DFT results

Within HISS, a PtNi$_3$(10$\bar{1}$0) slab in #166 (6.0 Å slab) is found to have a computed bandgap energy of 0.00 eV.
BaAl$_2$Ge$_2$O$_8$ in #14 was studied in hybrid DFT (HSE06), where its computed bandgap energy equals 5.95 eV.
Within hybrid DFT (HSE06), Sr$_5$Cr$_2$N$_6$ in #15 is found to have a computed bandgap energy of 1.43 eV.
K2Hg3Sn2S8 in Aea2 was studied in hybrid DFT (HSE06), where its computed bandgap energy equals 2.14 eV. In experiments on it, the band gap is 2.39 eV (α, orthorhombic).
Within rev-vdW-DF2, Al$_2$SeS in #11 is found to have a computed bandgap energy of 1.26 eV.
ZnSiF$_6$·6H$_2$O in #148 was studied in hybrid DFT (HSE06), where its computed bandgap energy equals 7.40 eV.
RbSbS2 in P-1 was studied in hybrid DFT (HSE06), where its computed bandgap energy equals 2.69 eV.
Within hybrid DFT (HSE06), K$_2$CeAcSe$_4$ in #10 is found to have a computed bandgap energy of 3.12 eV.
KRbNaBiF$_6$ in #216 (keeping the KRbNaInF$_6$ lattice) was studied in hybrid DFT (HSE06), where its computed bandgap energy equals 6.39 eV.
Within hybrid DFT (HSE06), YIrZn$_4$ in #216 is found to have a computed bandgap energy of 0.99 eV.
Within hybrid DFT (HSE06), La2MnInS5 in Cmc21 is found to have a computed bandgap energy of 0.00 eV.
Ag5SbO4 in C2/m was studied in hybrid DFT (HSE06), where its computed bandgap energy equals 0.00 eV.
Within r²SCAN+D3(BJ)-ATM, Zn$_2$InAl$_3$O$_8$ in #166 is found to have a computed bandgap energy of 3.50 eV.
ScSe2 in C2/m was studied in hybrid DFT (HSE06), where its computed bandgap energy equals 0.90 eV.
spinel CoCr$_2$O$_4$ in #227 was studied in hybrid DFT (HSE06), where its computed bandgap energy equals 3.88 eV. As measured, it has a band gap of 2.5 eV (single crystal, 10 K, optical conductivity onset from reflectivity).
K$_2$SrPbI$_6$ in #225 (keeping the K$_2$CaPbI$_6$ lattice) was studied in DFT-LDA, where its computed bandgap energy equals 2.98 eV.
La$_4$SnSe$_3$ in #139 was studied in hybrid DFT (HSE06), where its computed bandgap energy equals 0.00 eV.
Mg$_2$Pb$_5$Se$_2$Te$_5$ in #160 was studied in B1WC, where its computed bandgap energy equals 0.89 eV.
Mg$_2$ZnP$_2$ in #156 was studied in hybrid DFT (HSE06), where its computed bandgap energy equals 1.65 eV.
Within DD-r²SCANH with spin-orbit coupling, Mg$_2$CdO$_3$ in #139 is found to have a computed bandgap energy of 4.06 eV.
Sc$_3$AlC$_2$OF$_2$ in #186 was studied in hybrid DFT (HSE06), where its computed bandgap energy equals 0.79 eV.
Within hybrid DFT (HSE06), LiLa$_5$Si$_4$ON$_{10}$ in #1 is found to have a computed bandgap energy of 3.42 eV.
Within DFT (r2SCAN), MgGa$_2$GeN$_4$ in #121 (keeping the MgAl$_2$GeN$_4$ lattice) is found to have a computed bandgap energy of 2.94 eV.
Within hybrid DFT (HSE06), the (100) surface of Zr4CoPt in I422 (6.5 Å film) is found to have a computed bandgap energy of 0.00 eV.